Within PET-MAD-S 1.6 (machine-learned potential), SnTiO3 (P21/m) is found to have a G_VRH of 24.45 GPa, a Hill-averaged Young's modulus of 59.41 GPa, a polycrystalline Poisson's ratio ν (Hill average) of 0.215, a polycrystalline P-wave velocity of 3.719 km/s, a transverse sound velocity vt of the polycrystalline aggregate of 2.241 km/s and a θD^el of 301.6 K.

In4Bi3Se (I-42m) was studied in SevenNet-0 (machine-learned potential), where its G_VRH equals 7.99 GPa, its Hill-averaged Young's modulus equals 22.16 GPa, its stiffness matrix element C11 equals 41.51 GPa, its stiffness matrix element C12 equals 28.43 GPa, its stiffness matrix element C13 equals 28.04 GPa and its stiffness matrix element C33 equals 41.56 GPa.

Ba2BiI (R-3m) was studied in PET-OMAD-S (machine-learned potential), where its G_VRH equals 10.95 GPa, its Hill-averaged Young's modulus equals 27.60 GPa, its stiffness matrix element C11 equals 37.99 GPa, its stiffness matrix element C12 equals 12.90 GPa, its stiffness matrix element C13 equals 13.13 GPa and its stiffness matrix element C33 equals 23.27 GPa.

Ta2MnIr2NiZn2 (P-4m2) was studied in PET-OMat-S (machine-learned potential), where its G_VRH equals 70.13 GPa, its Hill-averaged Young's modulus equals 189.8 GPa, its stiffness matrix element C11 equals 334.1 GPa, its stiffness matrix element C12 equals 121.5 GPa, its stiffness matrix element C13 equals 192.9 GPa and its stiffness matrix element C33 equals 261.4 GPa.

Mo3AsP2 (R32) was studied in SevenNet-l3i5 (machine-learned potential), where its G_VRH equals 68.69 GPa, its Hill-averaged Young's modulus equals 183.7 GPa, its frequency of the highest optical mode at Γ in the computed cell equals 341.1 cm^-1, its formation energy referenced to the P-6m2 phases of MoP and MoAs equals 23.17 meV/atom, its polycrystalline Poisson's ratio ν (Hill average) equals 0.337 and its polycrystalline P-wave velocity equals 6.021 km/s.

Nb2O2IBr3 (P1) was studied in rVV10, where its G_VRH equals 21.82 GPa, its Hill-averaged Young's modulus equals 53.96 GPa, its frequency of the highest optical mode at Γ in the computed cell equals 436.8 cm^-1, its formation energy referenced to the C2 phases of NbOBr2 and NbOI2 equals 1.444 meV/atom and its polycrystalline Poisson's ratio ν (Hill average) equals 0.237.

CdAl2SeTe3 (P1) was studied in PET-OMat-S (machine-learned potential), where its G_VRH equals 16.39 GPa, its Hill-averaged Young's modulus equals 40.99 GPa, its polycrystalline Poisson's ratio ν (Hill average) equals 0.250, its polycrystalline P-wave velocity equals 3.254 km/s, its transverse sound velocity vt of the polycrystalline aggregate equals 1.878 km/s and its θD^el equals 195.4 K.

Within PET-OMat-S (machine-learned potential), Ti2MoAl (P4/mmm) is found to have a G_VRH of 56.93 GPa, a Hill-averaged Young's modulus of 149.1 GPa, a stiffness matrix element C11 of 210.4 GPa, a stiffness matrix element C12 of 106.4 GPa, a stiffness matrix element C13 of 91.80 GPa and a stiffness matrix element C33 of 179.1 GPa.

Within PET-OMAD-S (machine-learned potential), B7N3P3As (Imm2) is found to have a G_VRH of 178.4 GPa, a Hill-averaged Young's modulus of 419.3 GPa, a polycrystalline Poisson's ratio ν (Hill average) of 0.175, an empirically estimated Vickers hardness of 26.93 GPa, a polycrystalline P-wave velocity of 11.11 km/s and a transverse sound velocity vt of the polycrystalline aggregate of 6.970 km/s.

Within DFT (PBEsol), Rb2YbCl4 (I4/mmm) is found to have a G_VRH of 9.87 GPa, a Hill-averaged Young's modulus of 25.54 GPa, a stiffness matrix element C11 of 50.90 GPa, a stiffness matrix element C12 of 3.96 GPa and a stiffness matrix element C13 of 8.93 GPa.

Within PET-OMAD-S (machine-learned potential), Zn3SbI3 (Pm) is found to have a G_VRH of 11.62 GPa, a Hill-averaged Young's modulus of 29.09 GPa, a polycrystalline Poisson's ratio ν (Hill average) of 0.251, a polycrystalline P-wave velocity of 2.645 km/s, a transverse sound velocity vt of the polycrystalline aggregate of 1.524 km/s and a θD^el of 156.9 K.

Ga5As4Sb (I-4) was studied in DFT (PBEsol), where its G_VRH equals 40.24 GPa, its Hill-averaged Young's modulus equals 100.1 GPa, its stiffness matrix element C11 equals 110.9 GPa, its stiffness matrix element C12 equals 37.90 GPa and its stiffness matrix element C13 equals 46.31 GPa.

ScTi2Mn3 (P4/mmm) was studied in SevenNet-l3i5 (machine-learned potential), where its G_VRH equals 16.80 GPa, its Hill-averaged Young's modulus equals 48.23 GPa, its stiffness matrix element C11 equals 214.5 GPa, its stiffness matrix element C12 equals 105.5 GPa, its stiffness matrix element C13 equals 91.43 GPa and its stiffness matrix element C33 equals 144.9 GPa.

Within DFT (PBEsol), InAl2P2Sb (Cm) is found to have a G_VRH of 33.29 GPa, a Hill-averaged Young's modulus of 85.39 GPa, a frequency of the highest optical mode at Γ in the computed cell of 412.6 cm^-1, a polycrystalline Poisson's ratio ν (Hill average) of 0.283, an empirically estimated Vickers hardness of 5.026 GPa and a polycrystalline P-wave velocity of 5.267 km/s.

InB3P4 (P-4m2) was studied in MACE-MPA-0 (machine-learned potential), where its G_VRH equals 41.51 GPa, its Hill-averaged Young's modulus equals 110.3 GPa, its stiffness matrix element C11 equals 188.0 GPa, its stiffness matrix element C12 equals 36.27 GPa, its stiffness matrix element C13 equals 87.95 GPa and its stiffness matrix element C33 equals 174.8 GPa.

fluorite ceric oxide was studied in DFT (r2SCAN), where its G_VRH equals 78.19 GPa, its Hill-averaged Young's modulus equals 206.5 GPa, its stiffness matrix element C11 equals 363.9 GPa, its stiffness matrix element C12 equals 105.5 GPa and its stiffness matrix element C44 equals 55.19 GPa. Experimentally, it has a shear modulus of 82.7 GPa (cubic fluorite, ceramic, ultrasonic shear sound speed and XRD density), a Young's modulus of 200 GPa (ceramic, 297 K), a C11 of 403 GPa (Brillouin scattering), a C12 of 105 GPa (fluorite, single crystal, 298 K) and a C44 of 60 GPa (fluorite, single crystal, 298 K).

Within DFT (r2SCAN), CeAsSb (P4/nmm) is found to have a G_VRH of 42.63 GPa, a Hill-averaged Young's modulus of 107.2 GPa, a stiffness matrix element C11 of 143.1 GPa, a stiffness matrix element C12 of 71.85 GPa, a stiffness matrix element C13 of 36.25 GPa and a stiffness matrix element C33 of 107.4 GPa.

MgVO3 (Cmcm) was studied in MACE-MPA-0 (machine-learned potential), where its G_VRH equals 33.29 GPa, its Hill-averaged Young's modulus equals 90.06 GPa, its polycrystalline Poisson's ratio ν (Hill average) equals 0.353, its polycrystalline P-wave velocity equals 7.222 km/s, its transverse sound velocity vt of the polycrystalline aggregate equals 3.446 km/s and its θD^el equals 472.1 K.

Within PET-OMAD-S (machine-learned potential), GeSc2S4 (Cccm) is found to have a G_VRH of 42.05 GPa, a Hill-averaged Young's modulus of 105.4 GPa, a frequency of the highest optical mode at Γ in the computed cell of 336.3 cm^-1, a total energy with respect to the I-4m2-ordered phase of 10.02 meV/atom, a polycrystalline Poisson's ratio ν (Hill average) of 0.253 and a polycrystalline P-wave velocity of 6.065 km/s.

Ca2ZnSn2 (C2/m) was studied in SevenNet-l3i5 (machine-learned potential), where its G_VRH equals 14.25 GPa, its Hill-averaged Young's modulus equals 38.25 GPa, its polycrystalline Poisson's ratio ν (Hill average) equals 0.342, its polycrystalline P-wave velocity equals 3.541 km/s, its transverse sound velocity vt of the polycrystalline aggregate equals 1.737 km/s and its θD^el equals 193.8 K.

Within PET-OMAD-S (machine-learned potential), Pt2Cu3Au3 (P2/m) (SL with (m, n) = (1, 1)) is found to have a G_VRH of 52.16 GPa, a Hill-averaged Young's modulus of 142.9 GPa, a polycrystalline Poisson's ratio ν (Hill average) of 0.370, a polycrystalline P-wave velocity of 3.871 km/s, a transverse sound velocity vt of the polycrystalline aggregate of 1.759 km/s and a θD^el of 242.5 K.

Within SevenNet-l3i5+D3(BJ) (machine-learned potential), CsAlSe2 (C2/c) is found to have a G_VRH of 6.44 GPa, a Hill-averaged Young's modulus of 16.56 GPa, a polycrystalline Poisson's ratio ν (Hill average) of 0.286, a polycrystalline P-wave velocity of 2.353 km/s, a transverse sound velocity vt of the polycrystalline aggregate of 1.288 km/s and a θD^el of 132.0 K.

Within PET-OMAD-S (machine-learned potential), Ga5Al2N7 (Imm2) (Imm2 order with 29% unlike pairs) is found to have a G_VRH of 103.5 GPa, a Hill-averaged Young's modulus of 261.4 GPa, a polycrystalline Poisson's ratio ν (Hill average) of 0.263, an empirically estimated Vickers hardness of 15.62 GPa, a polycrystalline P-wave velocity of 7.768 km/s and a transverse sound velocity vt of the polycrystalline aggregate of 4.402 km/s.

SnAs2Te4 (R-3m) was studied in optB88-vdW, where its G_VRH equals 22.40 GPa, its Hill-averaged Young's modulus equals 55.47 GPa, its stiffness matrix element C11 equals 79.65 GPa, its stiffness matrix element C12 equals 19.82 GPa and its stiffness matrix element C13 equals 24.35 GPa.

ZrTiSi (P-62m) was studied in SevenNet-l3i5 (machine-learned potential), where its G_VRH equals 46.34 GPa, its Hill-averaged Young's modulus equals 124.4 GPa, its stiffness matrix element C11 equals 187.8 GPa, its stiffness matrix element C12 equals 106.2 GPa, its stiffness matrix element C13 equals 109.6 GPa and its stiffness matrix element C33 equals 159.6 GPa.

Sr2ZrSnO6 (C2/m) was studied in rigid-ion Morse (force field), where its G_VRH equals 76.45 GPa, its Hill-averaged Young's modulus equals 197.2 GPa, its polycrystalline Poisson's ratio ν (Hill average) equals 0.289, its polycrystalline P-wave velocity equals 6.662 km/s, its transverse sound velocity vt of the polycrystalline aggregate equals 3.626 km/s and its θD^el equals 502.8 K.

Bi3In3ZrTe8 (R-3m) was studied in PET-OMAD-S (machine-learned potential), where its G_VRH equals 20.17 GPa, its Hill-averaged Young's modulus equals 50.70 GPa, its stiffness matrix element C11 equals 58.08 GPa, its stiffness matrix element C12 equals 19.26 GPa, its stiffness matrix element C13 equals 27.28 GPa and its stiffness matrix element C33 equals 49.08 GPa.

Within DFT (PBEsol), Ba2MgSeO6 (Fm-3m) is found to have a G_VRH of 80.13 GPa, a Hill-averaged Young's modulus of 199.0 GPa, a stiffness matrix element C11 of 201.3 GPa, a stiffness matrix element C12 of 92.07 GPa and a stiffness matrix element C44 of 103.6 GPa.

Fe2Ni12GaSn (I4/mmm) was studied in PET-OMat-S (machine-learned potential), where its G_VRH equals 81.41 GPa, its Hill-averaged Young's modulus equals 212.0 GPa, its stiffness matrix element C11 equals 302.6 GPa, its stiffness matrix element C12 equals 87.62 GPa, its stiffness matrix element C13 equals 146.0 GPa and its stiffness matrix element C33 equals 239.9 GPa.

PN2Br5 (P1) was studied in rVV10, where its G_VRH equals 3.19 GPa, its Hill-averaged Young's modulus equals 8.14 GPa and its polycrystalline Poisson's ratio ν (Hill average) equals 0.276.

Ca2PbBr6 (C2/m) was studied in rVV10, where its G_VRH equals 8.26 GPa, its Hill-averaged Young's modulus equals 21.56 GPa and its polycrystalline Poisson's ratio ν (Hill average) equals 0.306.

SrLaBiS (R3m) was studied in SevenNet-0 (machine-learned potential), where its G_VRH equals 15.44 GPa, its Hill-averaged Young's modulus equals 41.63 GPa, its stiffness matrix element C11 equals 65.93 GPa, its stiffness matrix element C12 equals 35.93 GPa, its stiffness matrix element C13 equals 37.97 GPa and its stiffness matrix element C33 equals 55.38 GPa.